Computed values

HSE06 gives EuCdGeSe4 (Ama2) a lattice constant a of 10.904 angstrom, a cell length b of 10.768 angstrom and a c-axis lattice parameter of 6.709 angstrom. In the lab, EuCdGeSe4 (Ama2) shows a = 10.752, b = 10.627, c = 6.674 Å (293 K, X-ray diffraction, on the paper's own axes).
r2SCAN predicts that Sc8PdAg2 (C2/m) has a Sc 3d partial density of states at the Fermi level per eV per Sc atom of 0.60, a Pd 4d partial density of states at the Fermi level per eV per Pd atom of 0.23 and an Ag 4d partial density of states at the Fermi level per eV per Ag atom of 0.045.
r2SCAN with HSE06 band edges gives Er replacing Cu in monoclinic Sn3Zn3Cu6Se4S8 (Cm) (site 4b at 0.34 0.24 0.67, in the growth that favours it most) (remark: further charges may be stable) a defect formation energy at the valence band maximum (q = +2) of 1.34 eV and a defect formation energy at the valence band maximum (q = 0) of 3.01 eV.
r2SCAN+SOC gives hP12-tungsten diboride (remark: The undoped crystal's own electrons and holes change the coefficient by 10 μV/K or more up to 10²¹ per cm³ at 300 K, up to 10²¹ at 600 K and up to 10²¹ at 900 K, and the second set's often at heavier doping and lower temperature too. Those values, of which some even have their sign reversed, hang on the overlap, and on giving electrons and holes the same relaxation time. r2SCAN can close a real gap) an undoped Seebeck coefficient at 600 K in the density-of-states scattering model of -19 uV/K and an undoped Seebeck coefficient at 900 K in the density-of-states scattering model of -22 uV/K.